DFT results

compound, space group, case, measured, method, remark, result
monoclinic Cu2HgSiSTe3, "Cm, #8", -, -, r²SCAN, -, average volume per atom 25.7 Å3/atom
PdAuZn, I4mm, "+2.25% biaxial strain in the (001) plane, other dimensions held", -, HSE12s, doubtful: it relaxed to a cell whose proportions differ from the given one's by over 8%, "DOS within ~0.2 eV of E_F 0.285 states/eV per atom; Fermi velocity averaged over the Fermi surface 10.14 10⁵ m/s; energy relative to the unstrained structure 12.25 meV/atom; average in-plane normal stress (+ tensile, − compressive) 5.371 GPa"
Mg2In2Se4S, P-3m1, -, -, r2SCAN+rVV10, -, calculated VBM–CBM gap 1.24 eV
orthorhombic CaYCuTeSe2, "Cmcm, #63", "Se-on-Te antisite defect (SeTe), in the growth environment that most promotes this defect", -, r2SCAN+rVV10 with HSE06 band edges, -, ΔE_f(q = 0) with the Fermi energy at the VBM 0.12 eV
trigonal SrMnWO6, "P312, #149", -, -, PBEsol+SOC, -, highest spin moment of any atom 2.700 Bohr magnetons; largest absolute orbital contribution to an atom's magnetic moment 0.023 Bohr magnetons
Ni2B, P63/mmc, -, Ni2B (I4/mcm): volume 8.82 Å³/atom (diffraction), LDA, -, average volume per atom 8.7 Å3/atom
orthorhombic CaZr2TeO8, "Cmmm, #65", Zr-on-Te antisite defect (ZrTe), -, r2SCAN with HSE06 band edges, further charges may be stable, zero-phonon line (ZPL) for electron capture at q = -1 2.82 eV; lattice relaxation energy for electron capture by the -1 charge state 1.42 eV; mean phonon energy E_ph for capture of an electron by the -1 charge state 48 meV; lower-bound Huang-Rhys factor for capture of an electron by the defect with charge -1 29.3; classical barrier height E_b for radiationless electron capture at defect charge -1 0.35 eV; photoluminescence peak energy for radiative recombination of a conduction-band electron with the defect in charge state -1 1.40 eV
monoclinic C10H8CdCl2N2, "C2/c, #15", -, -, r2SCAN+rVV10, -, carbon 2p occupation number per atom 2.8; occupied C 2p band centre relative to the VBM -4.68 eV; chlorine 3p occupation number per atom 5.7; occupied Cl 3p band centre relative to the VBM -1.07 eV
orthorhombic Ca3Bi2O7, "Cmc21, #36", -, -, r²SCAN, -, "a-axis plasma frequency 0.11 eV; ħω_p,b 2.14 eV; plasma frequency along the c axis 2.94 eV"
triclinic LiC5H3O2N4·2H2O, "P1, #1", -, -, r2SCAN+rVV10 and r2SCAN, signs depend on the cell's orientation, e31 component of the piezoelectric stress tensor 0.06 C/m2; e32 component of the piezoelectric stress tensor 0.01 C/m2; e33 component of the piezoelectric stress tensor 0.02 C/m2; e34 component of the piezoelectric stress tensor 0.03 C/m2; e35 component of the piezoelectric stress tensor -0.06 C/m2; e36 component of the piezoelectric stress tensor -0.01 C/m2
P6/mmm YSi2(10-11) on 4H SiC(11-20), -, -, -, r2SCAN+rVV10, -, closest atomic contact across the interface 1.89 Å; interfacial dipole -0.817 eV
hexagonal Co4PdCu, "P-6, #174", uniaxial [11-20] strain of -0.8%, -, HSE06, "doubtful: the cells may be in different spin or electronic states, so their differences needn't come from the stated change", magnetization M 1.39 μB/atom
Cs2SrIrO6, Fm-3m, -, -, r²SCAN, -, formation energy per atom -1.53 eV per atom
ZnInGaO4, R3m, "boron dopant on a zinc site, in the growth regime where the defect forms most readily", -, r2SCAN with HSE06 band edges, further charges may be stable, ΔH_f (E_F = E_VBM + E_g/2) 0.19 eV
orthorhombic Cu2CoO3, "Pmmn, #59", -, -, "harmonic phonons (r2SCAN, with PBEsol+U's Born charges)", -, zero-point energy (r2SCAN) 55.7 meV/atom; maximum phonon frequency (r2SCAN) 582 1/cm; lowest phonon frequency at cell-doubling wave vectors from r2SCAN (negative values denote imaginary modes) 39 1/cm; r2SCAN first phonon gap ω_top/ω_bottom (no gap = 1) 1; harmonic vibrational heat capacity per unit volume at 298 K calculated with r2SCAN 3.386 MJ/(m³·K)
tetragonal Sr2Ti2O5, "P4/mmm, #123", -, -, r2SCAN+U, -, ρ 4.94 g/cc